Calculated properties

crystal & symmetry & case & functional & remark & result & experimental value \\
\hline
K₃BaHf₂W₂O₁₂ & P4̄m2 & - & r2SCAN+rVV10 & - & formation energy from the elements -2.94 eV per atom & - \\
Mn₃Fe₃Ga₂ & Pmmm & - & DFT (r2SCAN) & - & G 64 GPa; Young's modulus 162 GPa & - \\
Sr₂PtCu & Amm2 & - & DFT (r2SCAN) & - & density of states at the Fermi level with spin-orbit coupling 0.41 per eV per atom & - \\
F4̄3m boron nitride (100) covered by I4/mmm molybdenum disilicide (001) & - & - & r2SCAN+rVV10 & this method failed a lab check: work of separation & work of interfacial separation 3.22 J m⁻² & - \\
C₆H₄BCl₃N₂Se & C2/m & - & r2SCAN+rVV10 & - & 2p orbital population per C atom (occupied states) 2.8; barycentre of the filled part of the C 2p band referenced to the valence band edge E_v -4.94 eV; 1s orbital population per H atom (occupied states) 0.7; barycentre of the filled part of the H 1s band referenced to the valence band edge E_v -5.69 eV; 2p orbital population per B atom (occupied states) 1.3; barycentre of the filled part of the B 2p band referenced to the valence band edge E_v -5.08 eV & - \\
RbIn₂NpI₆ & R3 & - & r2SCAN+U & - & 5f orbital population per Np atom (occupied states) 4.2; barycentre of the filled part of the Np 5f band referenced to the valence band edge E_v -1.01 eV; 5p orbital population per I atom (occupied states) 5.3; barycentre of the filled part of the I 5p band referenced to the valence band edge E_v -2.15 eV & - \\
Sc₂Cu₃Au & P4mm & - & DFT (r2SCAN) & - & stiffness coefficient c11 145 GPa; stiffness coefficient c12 103 GPa; stiffness coefficient c13 89.1 GPa; stiffness coefficient c33 204 GPa; stiffness coefficient c44 45.3 GPa; stiffness coefficient c66 95.9 GPa & - \\
FrPuF₆ & R3̄ & - & DFT (r2SCAN) & - & E above hull 0.0 meV per atom; ρ 6.01 g/cc; formation energy with SOC -3.448 eV per atom & - \\
SnGeSTe & Pm & - & rVV10 & without LO-TO splitting & top zone-centre optical mode 269 cm-1 & - \\
MnRhCuGa & F4̄3m & - & DFT (r2SCAN) & - & average QTAIM charge of Mn 0.78 e; average QTAIM charge of Rh -0.98 e; average QTAIM charge of Cu -0.13 e; average QTAIM charge of Ga 0.33 e & - \\
Ba₂BiTaO₆ & C2/m & +2% uniaxial strain along [001] & optB86b-vdW & - & calculated minimum vertical band gap 2.420 eV & Ba2BiTaO6 (R-3): band gap = 3.2 eV (film, 40 nm, optical absorption) \\
Ba₂Cu₂TeSeF₂ & P4mm & - & DFT (r2SCAN) & - & 5p orbital population per Te atom (occupied states) 5.1; barycentre of the filled part of the Te 5p band referenced to the valence band edge E_v -3.05 eV; 4p orbital population per Se atom (occupied states) 5.1; barycentre of the filled part of the Se 4p band referenced to the valence band edge E_v -3.37 eV; 2p orbital population per F atom (occupied states) 5.7; barycentre of the filled part of the F 2p band referenced to the valence band edge E_v -5.83 eV & - \\